Computed values

Within r²SCAN+rVV10, ZnK2Te2 [Ibam] (absolute temperature 300 K) is found to have a frequency ω at which the normalized cumulative κ_L reaches 50% of 26 cm-1 and a frequency ω at which the normalized cumulative κ_L reaches 90% of 74 cm-1.

monolayer SnO stacked on monolayer BiOBr was studied in r²SCAN+rVV10, where its interface binding energy equals 9.88 meV/Å², its separation between the two sheets equals 3.79 angstrom and its interfacial dipole step ΔV equals 0.0401 eV.

Ta2AuMg [P4/mmm] was studied in HSE06, where its wavenumber of the lowest-lying optical phonon at the Brillouin zone centre (negative if imaginary) equals 91.15 cm-1.

ordered W0.5Mo0.5Ge2 [Cmmm] was studied in r2SCAN, where its enthalpy of formation equals 0.01 eV atom⁻¹.

NiAg5Cl12 [C2/m] was studied in r²SCAN+U+rVV10, where its EFG V_zz (Ni) equals -3.34 ×10²¹ V/m², its Ni quadrupolar asymmetry parameter η_Q equals 0.01, its magnitude of C_Q(Ni) equals 13.1 MHz and its highest NQR transition frequency for Ni equals 6.55 MHz.

Within a dielectric-dependent hybrid + SOC, the β-AlIn0.5Ga0.5O3/β-AlGaO3 heterojunction on a (001) β-Ga2O3 substrate (remark: this method failed a lab check: barrier for holes) is found to have a VBO (β-AlIn0.5Ga0.5O3 − β-AlGaO3) of 0.172 eV.

Within r²SCAN + SOC, CdSbS2Br [C2/m] is found to have an intrinsic thermopower along the most conductive direction at 900 K of -742 μV/K, an intrinsic Seebeck coefficient along the second most conductive axis at 900 K of 507 μV/K and a Seebeck coefficient α without doping (third most conductive axis, T = 900 K) of -365 μV/K.

WPbO4I [C2/m] was studied in HSE06, where its calculated E_g equals 2.10 eV.

Within r2SCAN, Al6Zn5Ag [Cmmm] (remark: metallic, and in good metals electrons carry most of the heat) is found to have a Pugh's ratio B/G of 3.18, a longitudinal sound velocity of 4.91 km s⁻¹, a transverse sound velocity of 2.31 km s⁻¹, an average speed of sound of 2.60 km s⁻¹, a θ_D of 310 K and a minimum lattice contribution to the thermal conductivity of 0.85 W m⁻¹ K⁻¹.

PtRu2Ta3 [Pmma] was studied in r2SCAN, where its EFG V_zz (Ru) equals 2.89 ×10²¹ V/m², its magnitude of C_Q(Ru) equals 32.1 MHz and its highest NQR transition frequency for Ru equals 8.85 MHz.

Within HSE06, SiP2O7 [P63/m] is found to have a calculated direct band gap of 8.27 eV.

Sn3PtS8 [R-3m] was studied in r²SCAN+rVV10 shifted to the HSE06 gap, where its calculated absorption threshold measured from the band-gap energy equals 0.52 eV, its direct absorption onset at α = 10 μm⁻¹ equals 3.04 eV, its linear absorption coefficient (direct transitions, 589 nm) equals 0.016 per μm and its ideal solar conversion efficiency of a 0.5 micron thick PV cell without phonon-assisted absorption equals 12.4 %.

Within r²SCAN+rVV10, ZrBr [R-3m] is found to have a colour parameter L* of 66, a CIE a* of -1, a CIELAB b* of -8 and a chroma C* of 8.

Within r²SCAN+rVV10, glassy Al0.7Hf0.13Si0.09La0.08O1.45N0.11 (remark: a learned potential made the glass) is found to have a Cahill–Pohl κ_min at 300 K of 1.2 W m⁻¹ K⁻¹, a Cahill–Pohl κ_min(T → ∞) of 1.4 W m⁻¹ K⁻¹, a v_L of 6.32 km s⁻¹ and a shear wave velocity of 3.51 km s⁻¹.

PdIrYCa [F-43m] was studied in r2SCAN (remark: metallic, and in good metals electrons carry most of the heat), where its Pugh's ratio B/G equals 2.73, its longitudinal sound velocity equals 4.09 km s⁻¹, its transverse sound velocity equals 2.03 km s⁻¹, its average speed of sound equals 2.28 km s⁻¹, its θ_D equals 249 K and its minimum lattice contribution to the thermal conductivity equals 0.61 W m⁻¹ K⁻¹.

Within r²SCANh, Ga24In7BN32 [P-43m] is found to have a calculated E_g of 2.22 eV.

fluorite-type CoF2 was studied in r²SCAN+U, where its largest sphere-integrated spin magnetic moment equals 2.71 Bohr magnetons. Experiment gives CoF2 (P42/mnm) an ordered moment of 2.57 μB (for Co, at a low temperature).

Al7Cu16Ho6 [Fm-3m] was studied in r2SCAN, where its plasma frequency equals 2.26 eV, its Fermi-surface rms average of v_F equals 2.69 ×10⁵ m/s and its electrical resistivity times electron MFP equals 28.4 ×10⁻¹⁶ Ω m².

Sc4BaO7 [Pmmn] was studied in HSE06, where its calculated E_g equals 5.61 eV.

Within r²SCAN+U+rVV10, VSnCl6 [P-31c] is found to have an enthalpy of formation of -1.34 eV atom⁻¹.

Within r²SCAN+rVV10, LaI2Br [Cmcm] is found to have an in-plane electron mass of 2.0 m0, an electron DOS effective mass of 1.8 m0, a conduction-band effective DOS at 300 K of 6.3e+19 cm⁻³, an energy separation to the next conduction band of 0.08 eV, a hole effective mass of 0.90 m0 and an in-plane hole effective mass m*_h,∥ of 0.66 m0.

Within mTASK, Sr2SbAsO6 [C2/m] is found to have an effective mass of electrons of 0.29 m0.

BiRbS2 [R-3m] was studied in PBEsol, where its a-axis lattice constant equals 4.120 angstrom, its lattice constant c equals 22.88 angstrom, its theoretical density equals 5.311 g/cm³ and its ⟨d_NN⟩ equals 2.951 angstrom.

Mn2Co2Ni2InGa [P-4m2] was studied in r2SCAN, where its volume dependence of the magnetic moment, ∂ln m/∂ln V equals 0.44 and its inverse volume compressibility equals 159 GPa.

Within r²SCAN+U shifted to the HSE06 gap, VCrO3 [C2] is found to have a direct absorption onset at α = 1 μm⁻¹ of 2.89 eV, a calculated absorption threshold measured from the band-gap energy of 0.07 eV, a direct absorption onset at α = 10 μm⁻¹ of 3.06 eV, a linear absorption coefficient (direct transitions, 589 nm) of 0.00 per μm and an ideal solar conversion efficiency of a 0.5 micron thick PV cell without phonon-assisted absorption of 5.6 %.

Within r2SCAN, orthorhombic Fe7C3 [Pnma] is found to have a shear modulus of elasticity of 90.8 GPa, an elastic modulus of 243 GPa, a Poisson ratio of 0.34, a theoretical density of 7.78 g/cm³, an inverse volume compressibility of 246 GPa and a universal elastic anisotropy index of 0.14. In the lab, Fe7C3 (phase not stated) shows a density of 7.62 g/cm³ (300 K, ferromagnetic, powder X-ray diffraction) and a bulk modulus of 186 GPa (300 K, ferromagnetic, from 0-7 GPa compression fit, powder X-ray diffraction).

Tl2U3O14Te2 [P-1] was studied in r2SCAN, where its 2p orbital population per O atom (occupied states) equals 4.6 and its O 2p-band center vs. VBM (occupied states) equals -2.42 eV.

GaAg2Mg2 [C2/m] was studied in r2SCAN, where its ρλ along the worst axis equals 18.4 ×10⁻¹⁶ Ω m².

Fm-3m ScN(100) on Fd-3m C(100) was studied in r²SCAN+rVV10, where its work of interfacial separation equals 1.19 J/m², its minimum atom–atom distance between film and substrate equals 1.50 angstrom and its interface dipole barrier equals -2.06 eV.

PtMn3N antiperovskite was studied in r2SCAN, where its plasma frequency equals 2.40 eV, its Fermi-surface rms average of v_F equals 2.80 ×10⁵ m/s and its electrical resistivity times electron MFP equals 27.7 ×10⁻¹⁶ Ω m².

Within LAK, HgMgSrN2 [I4mm] is found to have a calculated E_g of 0.48 eV.

K on Cs's site in Cs3ZnH5 [I4/mcm] (site 8h at 0.18 0.68 0) was studied in HSE06, where its transition level (2+/0) above E_v equals 0.96 eV and its transition level (2+/0) below E_c equals 2.75 eV.